Calculated properties

Formula & Symmetry & System & experimental value & Theory & Result \\
\hline
monoclinic ThN$_{2}$H$_{2}$ & P2$_{1}$/m & - & ThN2H2 (R-3m): density = 7.01 g/cm³ (powder, X-ray density) & r2SCAN+rVV10 & calculated density 7.25 g/cc; E$_{compound}$ − E$_{competing}$ phases 40 meV per atom; E$_{coh}$ per atom 5.18 eV atom⁻¹ \\
orthorhombic Cu$_{2}$ZnSnSe$_{2}$S$_{2}$ & Fmm2 & - & - & DFT-r2SCAN & average volume per atom 21.4 Å3/atom \\
rhombohedral MnBi$_{2}$S$_{2}$Te$_{2}$ & R3m & isolated sheet, 2 monolayers & - & DFT (LDA) & cleavage energy E$_{cl}$ 0.44 J/m2 \\
rhombohedral LiO$_{3}$Br & R3m & - & - & MACE-MPA-0+D3(BJ) (machine-learned potential) & elastic stiffness c44 4.98 GPa; ν$_{H}$ 0.344; polycrystalline P-wave velocity 3.530 km/s; aggregate shear-wave velocity V$_{S}$ 1.721 km/s; elastic-constant Debye temperature T$_{D}$ 225.7 K \\
trigonal NiPo$_{2}$ & P-3m1 & - & - & r2SCAN+rVV10 & E$_{form}$ -0.09 eV atom⁻¹ \\
palladium (Pd) & - & (001) plane strained biaxially by -2% & unstrained Pd (Fm-3m): volume = 14.75 Å³/atom (diffraction) & GFN1-xTB (tight binding) & average volume per atom 15.8 Å3/atom \\
CsCl-type PdCu & - & [110] axis strained uniaxially by +2% & - & DFT-r2SCAN & lowest zone-center optical phonon frequency (negative if imaginary) 205.1 cm⁻¹ \\
Sc3AlN4 & P-6m2 & - & - & DFT-PBEsol & average volume per atom 12.4 Å3/atom \\
tetragonal PbLa$_{2}$S$_{3}$F$_{2}$ & P4/nmm & - & - & DFT-r2SCAN & net magnetic moment μ 0.00 μB/atom \\
tetragonal Na$_{5}$GaO$_{4}$ & P-4m2 & - & Na5GaO4 (orthorhombic, Pbca): density = 3.04 g/cm³ & DFT-r2SCAN & calculated density 2.93 g/cc; E$_{compound}$ − E$_{competing}$ phases 49 meV per atom; E$_{coh}$ per atom 3.61 eV atom⁻¹ \\
monoclinic NbSe$_{2}$Br$_{2}$ & C2/m & - & volume = 25.58 Å³/atom (293 K, diffraction) & rev-vdW-DF2 & average volume per atom 25.7 Å3/atom \\
zinc-blende GaSb & F-43m & - & Knoop hardness = 448 kgf/mm², or 4.39 GPa (zincblende, 300 K), longitudinal speed of sound = 4.26 km/s (298 K), transverse speed of sound = 2.52 km/s, Debye temperature = 270 K (sphalerite, at 80 K) & DFT-PBEsol & empirically predicted hardness H$_{V}$ 4.661 GPa; polycrystalline P-wave velocity 4.086 km/s; aggregate shear-wave velocity V$_{S}$ 2.354 km/s; elastic-constant Debye temperature T$_{D}$ 254.6 K \\
fluorite-type strontium dichloride & Fm-3m & (110) plane strained biaxially by -1% & unstrained SrCl2 (Fm-3m): band gap = 7.5 eV & PBE0@PBE & calculated band gap 7.45 eV \\
tetragonal KNa$_{2}$CuO$_{2}$ & I4mm & pressure: 12 GPa & - & DFT-PBEsol & lowest zone-center optical phonon frequency (negative if imaginary) 127.4 cm⁻¹ \\
trigonal SrCa$_{2}$Bi$_{2}$ & P-3m1 & - & - & r2SCANh & calculated direct band gap 1.82 eV; calculated fundamental gap including spin–orbit effects 1.48 eV; calculated density 5.10 g/cc; E$_{compound}$ − E$_{competing}$ phases -24 meV per atom \\
ordered In$_{0.5}$Ga$_{0.5}$S & - & isolated sheet, 2L, θ = 0°, S-over-hollow registry & - & PET-MAD-S 1.6+D3(BJ) (machine-learned potential) & binding energy per unit area between the two layers 0.302 J/m2 \\